Calculated properties

With PET-OMAD, anharmonic (SCPH), at 300 K (on a structure that the potential relaxed and DFT didn't), we obtain for monoclinic LiGe2SbTe4 in Cm (temperature: 300) a SCPH atomic volume at room temperature using a machine learning interatomic potential of 27.03 Å³ per atom and a SCPH vibrational entropy S_vib at room temperature (MLIP) of 356.0 J/(mol K).
Calculations on CrSi2-type NbGe2 with a learned potential, quasi-harmonic to first order, at constant pressure, on a structure that the potential relaxed and DFT didn't yield a constant-pressure heat capacity at room temperature from a machine-learning potential of 71.1 J/(mol K).
With PET-OMAD-S (machine-learned potential), we obtain for hexagonal Na3Sb an entropy at 298.15 K of 169.88 J/(mol K). Experimentally, Na3Sb (P63/mmc) has a standard entropy of 176.2 J/(mol K) (298 K).
Calculations on PrBi in Fm-3m with PBEsol, quasi-harmonic to first order, at constant pressure, with the electrons' part, if any yield an isobaric heat capacity Cp at room temperature (PBEsol) of 50.0 J/(mol K).
Calculations on ZnHg3Se4 in P-43m with DFT-PBEsol yield an average linear thermal expansion coefficient at room temperature of 4.412 ×10⁻⁶ K⁻¹, a Grüneisen constant γ at room temperature of 0.490, a Cp at room temperature of 193.44 J/(mol K) and an entropy at 298.15 K of 371.84 J/(mol K).
With DFT (LDA), we obtain for rock-salt BaS in Fm-3m (at 1 GPa) an ε∞ (isotropic average) of 5.216, an average linear thermal expansion coefficient at room temperature of 10.36 ×10⁻⁶ K⁻¹, a Grüneisen constant γ at room temperature of 1.324, a Cp at room temperature of 48.42 J/(mol K), an entropy at 298.15 K of 76.04 J/(mol K) and a zero-frequency electronic refractive index (directional average) of 2.284. Experimentally, BaS (B1, rock salt, Fm-3m) at ambient pressure has a refractive index of 2.155 (at 589 nm). Experimentally, BaS (Fm-3m) at ambient pressure has a heat capacity of 49.4 J/(mol K) (298.15 K, evaluated compilation) and a standard entropy of 78.2 J/(mol K) (298.15 K, evaluated compilation). Experimentally, BaS (cubic, Fm-3m) at ambient pressure has a linear thermal expansion coefficient of 12 10⁻⁶/K (298 to 1273 K). Experimentally, BaS (rock-salt, Fm-3m) at ambient pressure has an electronic permittivity of 4.64.
Calculations on NaCl-type ScAs with PET-OMAD-S (machine-learned potential) yield an average linear thermal expansion coefficient at room temperature of 11.27 ×10⁻⁶ K⁻¹, a Grüneisen constant γ at room temperature of 1.545, a Cp at room temperature of 47.22 J/(mol K) and an entropy at 298.15 K of 60.16 J/(mol K).
With DFT-PBEsol, we obtain for L12 PtCu3 (under 4.5 GPa pressure) a lowest ω_opt(Γ) (< 0 if imaginary) of 149.5 cm⁻¹, an average linear thermal expansion coefficient at room temperature of 10.13 ×10⁻⁶ K⁻¹, a Grüneisen constant γ at room temperature of 2.040, a Cp at room temperature of 96.88 J/(mol K) and an entropy at 298.15 K of 130.92 J/(mol K).
With DFT-PBEsol, we obtain for hexagonal YSc3B8 in P6/mmm an average linear thermal expansion coefficient at room temperature of 5.833 ×10⁻⁶ K⁻¹, a Grüneisen constant γ at room temperature of 1.247, a Cp at room temperature of 202.3 J/(mol K) and an entropy at 298.15 K of 146.5 J/(mol K).
Calculations on KBBF (KBe2(BO3)F2) with PBEsol, harmonic, at constant volume yield a harmonic lattice specific heat at 298 K computed with the PBEsol functional of 141.3 J/(mol K).
Calculations on ilmenite-type CdGeO3 with DFT-PBEsol yield an average linear thermal expansion coefficient at room temperature of 7.713 ×10⁻⁶ K⁻¹, a Grüneisen constant γ at room temperature of 1.346, a Cp at room temperature of 96.90 J/(mol K) and an entropy at 298.15 K of 99.65 J/(mol K).
Calculations on cubic Cs2PaCl6 in Fm-3m (element: Cs) with PBEsol, harmonic yield a ratio of upper to lower edge frequency of the lowest phonon band gap (PBEsol, 1 if no gap) of 1.22, an E_ZPE from PBEsol phonons of 20.4 meV/atom, a vibrational entropy at 298 K (PBEsol) of 446.4 J/(mol K), a harmonic lattice specific heat at 298 K computed with the PBEsol functional of 216.0 J/(mol K), a phonon band centre of the Cs sublattice (DFT-PBEsol) of 39 cm⁻¹ and a DFT-PBEsol per-axis ⟨u²⟩^(1/2) of Cs at T = 298 K of 0.220 Å.
Calculations on fcc Ag (under 3 GPa pressure) with PET-OMAD-S (machine-learned potential) yield an average linear thermal expansion coefficient at room temperature of 12.67 ×10⁻⁶ K⁻¹, a Grüneisen constant γ at room temperature of 2.054, a Cp at room temperature of 24.74 J/(mol K) and an entropy at 298.15 K of 39.59 J/(mol K). In the lab, Ag (Fm-3m) at ambient pressure shows a linear thermal expansion coefficient of 19.5 10⁻⁶/K (273 to 373 K, mean coefficient) and a heat capacity of 25.3 J/(mol K) (bulk). In the lab, Ag (cubic, Fm-3m) at ambient pressure shows a standard entropy of 43 J/(mol K) (298 K). In the lab, Ag (fcc, Fm-3m) at ambient pressure shows a Grüneisen parameter of 2.4 (298 K, from expansion, compressibility and heat capacity).
With r²SCAN, harmonic, we obtain for tetragonal Ta2N3 in P-4m2 an upper-to-lower edge frequency ratio of the lowest phonon band gap (r2SCAN, 1 if no gap) of 1.5, a vibrational zero-point energy at the r²SCAN level of 77.6 meV/atom and a vibrational entropy S_vib at 298 K (r2SCAN) of 84.0 J/(mol K).
Calculations on ZrAu2Zn in Fm-3m (temperature: 300) with PET-OMAD, anharmonic (SCPH), at 300 K (on a structure that the potential relaxed and DFT didn't) yield a SCPH atomic volume at room temperature using a machine learning interatomic potential of 17.55 Å³ per atom and a SCPH vibrational entropy S_vib at room temperature (MLIP) of 180.4 J/(mol K).
With PET-OMAD-S (machine-learned potential), we obtain for tetragonal In2GaN3 in I-4m2 a lowest ω_opt(Γ) (< 0 if imaginary) of 98.13 cm⁻¹, an average linear thermal expansion coefficient at room temperature of 4.361 ×10⁻⁶ K⁻¹, a Grüneisen constant γ at room temperature of 0.833, a Cp at room temperature of 115.38 J/(mol K) and an entropy at 298.15 K of 126.84 J/(mol K).
With PET-OMAD-S (machine-learned potential), we obtain for orthorhombic ordered Ba0.5Sr0.5Al4 in Cmmm an average linear thermal expansion coefficient at room temperature of 19.25 ×10⁻⁶ K⁻¹, a Grüneisen constant γ at room temperature of 1.712, a Cp at room temperature of 118.35 J/(mol K) and an entropy at 298.15 K of 156.95 J/(mol K).
With PBEsol+DMFT at 600 K, we obtain for CsNi3O6 in R-3 (double counting: following, kelvin: 600) a magnetic-ion character at the poorer band edge in DMFT, set to 0 if gapless or if a wide band determines the gap of 0.0 % and an electronic heat capacity coefficient by DMFT of 31 mJ/(mol K²).
With DFT-PBEsol, we obtain for tetragonal YAgSb2 in P4/nmm a lowest ω_opt(Γ) (< 0 if imaginary) of 59.33 cm⁻¹, an average linear thermal expansion coefficient at room temperature of 14.49 ×10⁻⁶ K⁻¹, a Grüneisen constant γ at room temperature of 1.850, a Cp at room temperature of 100.24 J/(mol K) and an entropy at 298.15 K of 170.32 J/(mol K).
With PET-OMAD-S (machine-learned potential), we obtain for rocksalt NaH (remark: doubtful) an average linear thermal expansion coefficient at room temperature of 46.16 ×10⁻⁶ K⁻¹, a Grüneisen constant γ at room temperature of 1.458, a Cp at room temperature of 36.68 J/(mol K) and an entropy at 298.15 K of 39.26 J/(mol K). Experiment gives it a linear thermal expansion coefficient of 64 10⁻⁶/K (300 to 673 K), a heat capacity of 36.39 J/(mol K) (298 K) and a standard entropy of 40 J/(mol K) (cubic, 298 K).
With PBEsol, quasi-harmonic to first order, at constant pressure, we obtain for tetragonal CaRuGe in P4/nmm an isobaric heat capacity Cp at room temperature (PBEsol) of 71.7 J/(mol K).
Calculations on rhombohedral CaTl in R-3m with PET-OMAD-S (machine-learned potential) yield an average linear thermal expansion coefficient at room temperature of 21.17 ×10⁻⁶ K⁻¹, a Grüneisen constant γ at room temperature of 1.522, a Cp at room temperature of 50.14 J/(mol K) and an entropy at 298.15 K of 96.68 J/(mol K).
Calculations on tetragonal TiMoH3 in P4/nmm (element: H) with a learned potential, harmonic, at constant volume, on a structure that the potential relaxed and DFT didn't yield a MLIP harmonic CV(298 K) of 52.0 J/(mol K).
Calculations on Ga2AsN in P-4m2 with PET-OMAD-S (machine-learned potential) yield an average linear thermal expansion coefficient at room temperature of 9.026 ×10⁻⁶ K⁻¹, a Grüneisen constant γ at room temperature of 1.293, a Cp at room temperature of 86.80 J/(mol K) and an entropy at 298.15 K of 102.48 J/(mol K).